Calculated properties

compound & symmetry & system & method & remark & result & measured \\
\hline
stannite CCdTS & - & - & HSE06 hybrid DFT & - & calculated smallest direct gap 1.07 eV; calculated band gap including spin-orbit coupling 1.06 eV; calculated lowest direct energy gap with spin–orbit effects 1.06 eV & band gap 1.39 eV (tetragonal), band gap 1.38 eV \\
KAmGeS4 & P21 & - & r2SCAN+rVV10 & - & saturation magnetization 0.39 T & - \\
CuAu7Ga2Sb2 & I4/mmm & - & r2SCAN meta-GGA & - & Cu 3d orbital occupancy per atom 9.8; mean energy of the filled copper 3d states measured from the Fermi level -2.20 eV; Au 5d orbital occupancy per atom 9.6; mean energy of the filled gold 5d states measured from the Fermi level -4.95 eV; Ga 4s orbital occupancy per atom 1.5; mean energy of the filled gallium 4s states measured from the Fermi level -6.11 eV & - \\
La$_{2}$U$_{2}$O$_{7}$ & Fd$\bar{3}$m & - & HSE06 hybrid DFT & - & calculated band gap 0.93 eV & - \\
BaNd$_{2}$Ti$_{3}$O$_{10}$ & P2$_{1}$/m & - & RPBE & - & formation energy per atom -3.04 eV/atom & - \\
BaBi$_{2}$O$_{6}$ & P$\bar{3}$1m & - & r2SCAN meta-GGA & - & bulk modulus K 77 GPa & - \\
PtZn$_{8}$Ga$_{2}$ & C2/m & - & r2SCAN meta-GGA & - & width of the photon-energy range with hyperbolic dispersion 0.00 eV; ⟨ε$_{2}$^inter⟩ (800–2500 nm) 71 & - \\
In$_{2}$SnTe$_{4}$ & I$\bar{4}$ & - & r2SCAN+rVV10 & - & Te 5s orbital occupancy per atom 1.8; occupied Te 5s band center relative to the valence band maximum -10.89 eV; Te 5p orbital occupancy per atom 4.3; occupied Te 5p band center relative to the valence band maximum -2.33 eV & - \\
In$_{4}$BiSb$_{2}$Se & I$\bar{4}$2m & - & DFT-LDA & - & formation energy per atom -0.10 eV/atom & - \\
Mn$_{2}$NiIr & I$\bar{4}$m2 & - & r2SCAN with spin–orbit coupling & - & magnetocrystalline anisotropy coefficient 3.07 MJ/m³; magnetic anisotropy ΔE 0.50 meV per magnetic atom & - \\
Sc$_{3}$C$_{2}$ & P$\bar{3}$m1 & pressurized to 15 GPa & r2SCAN meta-GGA & - & wavenumber of the lowest-lying optical phonon at the Brillouin zone centre (negative if imaginary) 195.8 cm⁻¹ & - \\
CeVO4 & I41/amd & - & HSE06 hybrid DFT & - & elastic stiffness c33 307 GPa; elastic stiffness c44 40.0 GPa; elastic stiffness c66 9.5 GPa & - \\
H8TiN2F6 & P-3m1 & at 2 GPa & HSE06+D3 & - & calculated smallest valence-to-conduction band gap at the same k-point 7.226 eV; median optical transition energy 14.91 eV & - \\
Mo$_{2}$Ru$_{3}$Ni & P3m1 & +1.5% shear, axes [11$\bar{2}$0] and [1$\bar{1}$00] & r2SCAN meta-GGA & - & wavenumber of the lowest-lying optical phonon at the Brillouin zone centre (negative if imaginary) 62.78 cm⁻¹ & - \\
zircon-type hafnium orthosilicate & - & $\mathrm{Fe_{i}}$ migration, neutral, unpaired electrons: 2 & RPA+ on HSE06's orbitals & this method missed its lab check & activation energy for migration along [0 0 1] 0.44 eV & - \\
LaIr$_{5}$/cadmium telluride (001) & - & - & r2SCAN meta-GGA & - & specific interfacial energy -0.76 J m⁻² & - \\
gallium tantalate & C2/m & (100) facet, O-terminated, with Ga, O and O beneath & r2SCAN meta-GGA & - & change in distance of the outermost O atoms from the slab midplane on relaxation -0.07 Å & - \\
C$_{28}$H$_{34}$N$_{8}$O$_{8}$S$_{2}$ & P$\bar{1}$ & - & r2SCAN+rVV10 & - & N 2p orbital occupancy per atom 3.9; occupied N 2p band center relative to the valence band maximum -5.25 eV; S 3p orbital occupancy per atom 1.4; occupied S 3p band center relative to the valence band maximum -6.94 eV & - \\
TlBi$_{2}$Cl$_{7}$ & P$\bar{1}$ & neutral vacant chlorine site ($\mathrm{Va_{Cl}}$) (site 5 of 7), 40-atom cell, μ$_{i}$ = μ$_{i}$(pure element) & HSE06 hybrid DFT & doubtful: it includes the strain energy of another functional's geometry & ΔE$_{f}$ 2.62 eV & - \\
CuAl$_{2}$SbSe$_{2}$ & I$\bar{4}$m2 & - & r2SCAN meta-GGA & - & ρ$_{calc}$ 4.553 g/cm³; average distance from each atom to its closest neighbor 2.477 Å; cell length a 4.102 Å; length of lattice vector c 17.22 Å; mean distance d$_{avg}$ of the 4 nearest atoms from the Sb site 2.611 Å & - \\
CuPtGaO$_{4}$ & Imma & calculated at 600 K & r2SCAN meta-GGA & - & grain-interior phonon thermal conductivity parallel to a at 100 nm grain size 2.6 W/(m·K); grain-interior phonon thermal conductivity parallel to b at 100 nm grain size 3.1 W/(m·K); κ$_{L}$ along c in a single 100 nm grain 2.3 W/(m·K) & - \\
Nb$_{5}$Sb$_{4}$/germanium(111) & - & - & r2SCAN meta-GGA & - & specific interfacial energy 0.94 J m⁻² & - \\
CoSnSe$_{3}$ & P2$_{1}$/m & - & r2SCAN+rVV10 & - & σ$_{abs}$/V for a small spherical nanoparticle in water at λ = 400–700 nm 15 μm²/μm³; σ$_{abs}$/V for a small spherical nanoparticle in water at λ = 700–1350 nm 4.0 μm²/μm³ & - \\
La4Al2O9 & P21/c & Si on Al's site, site 4e at 0.15 0.19 0.62, in the growth that favours it most & r2SCAN with HSE06 band edges & further charges may be stable & formation energy with the Fermi level at midgap -1.37 eV & - \\